Calculated properties

Calculations on Rb2Dy2US6 in C2/m, monoclinic with HSE (remark: 4f levels left out) yield a calculated band gap of 2.75 eV.
Calculations on MnI3 in P6_3/mcm, hexagonal with HSE yield a calculated band gap of 0.00 eV.
Calculations on B3As2N in Cmc2_1, orthorhombic with GGA-PBEsol yield a calculated band gap of 1.60 eV.
With HSE, we obtain for Mg2CdZnSe4 in Amm2, orthorhombic a calculated band gap of 2.57 eV.
With HSE, we obtain for Pr2CrO6 in C2/c, monoclinic (remark: 4f levels left out) a calculated band gap of 3.10 eV.
With HSE, we obtain for NaAuThSe3 in Cmcm, orthorhombic a calculated band gap of 2.11 eV.
With HSE, we obtain for GeTeBr in C2/m, monoclinic a calculated band gap of 1.32 eV.
Calculations on Bi3V2Br4 in P-1 with HSE yield a calculated band gap of 1.05 eV.
With HSE, we obtain for Rb2Cd2Be3F12 in P2_13, cubic a calculated band gap of 7.57 eV.
With HSE, we obtain for Cs2Zn3AcF12 in R-3m a calculated band gap of 0.00 eV.
Calculations on SrPdF6 in R-3m with r²SCAN+rVV10 yield a calculated band gap of 2.46 eV.
Calculations on cubic perovskite CsHgF3 in Pm-3m, cubic with HSE yield a calculated band gap of 2.43 eV.
With r²SCAN+rVV10, we obtain for SrPuO2(TeO3)2 in C2/m a calculated band gap of 1.47 eV.
With HSE, we obtain for Tl2YPuS4 in P2/m, monoclinic a calculated band gap of 2.27 eV.
With GGA-PBEsol, we obtain for a L21 ScPt2In(110) slab (slab thickness = 6.9 Å) a calculated band gap of 0.00 eV.
Calculations on YHf2F11 in Ibam with HSE yield a calculated band gap of 8.88 eV.
Calculations on Sc5Al3N8 in Pmmm, orthorhombic with r²SCAN0 yield a calculated band gap of 2.50 eV.
With HSE, we obtain for BaHfN2 in P4/nmm, tetragonal a calculated band gap of 2.28 eV. When it is measured, the band gap is 2.17 eV (polycrystal, optical absorption edge).
Calculations on CsAuTe in Cmcm, orthorhombic with HSE yield a calculated band gap of 2.49 eV.
Calculations on Mg3GeN in Pm-3m, cubic with WC yield a calculated band gap of 0.00 eV.
With LAK, we obtain for Ag7Sn2 in P-3m1, trigonal a calculated band gap of 0.00 eV.
With DD-PBE0, we obtain for PbMoO4 in I4_1/amd, tetragonal a calculated band gap of 4.73 eV.
Calculations on SrIn2P2 in P63/mmc with DD-r²SCANH with spin-orbit coupling yield a calculated band gap of 1.14 eV.
With HSE, we obtain for ZnInCrS4 in Imma, orthorhombic a calculated band gap of 2.36 eV.
With rev-vdW-DF2, we obtain for Hg4Se3S in Pm a calculated band gap of 0.69 eV.
Calculations on MgPtAgIn in F-43m, cubic with SG4 yield a calculated band gap of 0.00 eV.
Calculations on Ca3Sc2(SeO3)6 in R-3c with HSE yield a calculated band gap of 5.38 eV.
Calculations on B2 TiRu in Pm-3m (-1.5% uniaxial strain along [111]) with TPSS yield a calculated band gap of 0.00 eV. Experiment gives unstrained TiRu (B2, Pm-3m) a band gap of 0 eV (a metal, no gap).
Calculations on CsNaZnTe2 in C2/c, monoclinic with HSE yield a calculated band gap of 2.74 eV.
Calculations on CTe2 in Pbcn, orthorhombic with HSEsol yield a calculated band gap of 1.53 eV.
With HSE03, we obtain for a (100) film of IrB (≈8 Å thick, Ir → Rh substitution at the outermost Ir sites) a calculated band gap of 0.00 eV.
With HSE, we obtain for delafossite AgInO2 (-3% uniaxial strain parallel to [11-20]) a calculated band gap of 1.59 eV. In the lab, unstrained AgInO2 (R-3m) shows an optical gap of 1.9 eV (optical onset).